Simulation summary

Experimentally, Bi7O5F11 (C2) has a volume of 14.85 Å³/atom (293 K, diffraction). At the DFT-r2SCAN level, Bi₇O₅F₁₁ (space group C2) shows a volume of 14.9 Å³ per atom.
At the r2SCAN+U+rVV10 level, K₃MnBr₅ (space group I4/mcm) shows a largest sphere-integrated spin magnetisation of 4.39 Bohr magnetons.
According to r2SCAN+rVV10, the (111) surface of cubic cesium silver bismuth chloride has a surface energy of 0.28 J/m2.
According to r2SCAN with HSE06 band edges, an AgHf/a-ZrO₂ stack (remark: a learned potential made the glass; doubtful) has a hole barrier height of 4.21 eV.
According to r2SCAN + spin-orbit coupling, Ag3SiF7 (space group Cm) (remark: The undoped crystal's own electrons and holes change the coefficient by 10 μV/K or more up to 10¹⁸ per cm³ at 900 K, and the second set's often at heavier doping and lower temperature too. Those values hang on the gap, and on giving electrons and holes the same relaxation time. r2SCAN usually makes a gap too narrow. HSE06 gives these bands a gap of 2.96 eV; The holes are so heavy that they may hop rather than move in bands, which the calculation assumes) has an intrinsic thermopower along the most conductive direction at 900 K of -796 μV/K, an intrinsic S at T = 900 K along the principal axis with the second-largest σ of -896 μV/K and a 900 K undoped thermopower along the axis of third-highest σ of -833 μV/K.
At the r2SCAN shifted to the HSE06 gap level, Cu2InGaO4 (space group P-3m1) shows an ordinary-ray index of refraction at a wavelength of 589 nm of 2.25 and a refractive index along the c axis at 589 nm of 2.03.
According to DFT-r2SCAN, Pt₂Cu₃ (space group R-3m) (+2.4% biaxial strain in the (0001) plane) has a lowest optical phonon frequency at Γ (imaginary shown as negative) of 48.94 cm^-1.
According to HSEsol, Ag₈Mg₃Ga₄IrF₂₈ (space group Pm) has a calculated E_gap of 0.00 eV.
According to DFT-r2SCAN, V₃AuC₂ (space group P6₃/mmc) has a color coordinate L* of 80, a CIELAB a* of 4, a CIELAB yellow-blue coordinate b* of 6 and a C* of 7.
According to r2SCAN shifted to the HSE06 gap + spin-orbit coupling, KNaPb₂Cl₆ (space group R3) has a static refractive index n(0) of 1.90, a high-frequency dielectric constant of 3.60, an index of refraction n for 589 nm light of 1.98, a long-wavelength Δn of 0.017, a double refraction for 589 nm light of 0.019 and a reciprocal dispersive power of 14.
At the r2SCAN+rVV10 level, AgBi₂SnS₅ (space group Cmc2₁) shows a N(E_F) of 0.27 per eV per atom.
At the DFT-r2SCAN level, Sr₃LaPt₈ (space group R3m) shows a N(E_F) of 0.88 per eV per atom.
According to DFT-r2SCAN, Cs₃Sn₂(SO₄)₂Cl₃ (space group C2/m) has a 5p-projected electron count per Cs site in the occupied bands of 6.0, an occupied Cs 5p band centre relative to the VBM of -6.93 eV, a 5s-projected electron count per Sn site in the occupied bands of 1.8, an occupied Sn 5s band centre relative to the VBM of -4.09 eV, a 5p-projected electron count per Sn site in the occupied bands of 1.1 and an occupied Sn 5p band centre relative to the VBM of -3.19 eV.
According to DFT-HSE06, KTmO₂ (space group R-3m) has a heat of formation of -2.89 eV atom⁻¹.
According to PET-OMat-S (machine-learned potential), Ba2Ni3 (space group P-3m1) has a heat of formation of -0.02 eV atom⁻¹.
According to DFT-r2SCAN, NbNi₂Ru (space group P4/mmm) has a d(log moment)/d(log volume) of 4.36.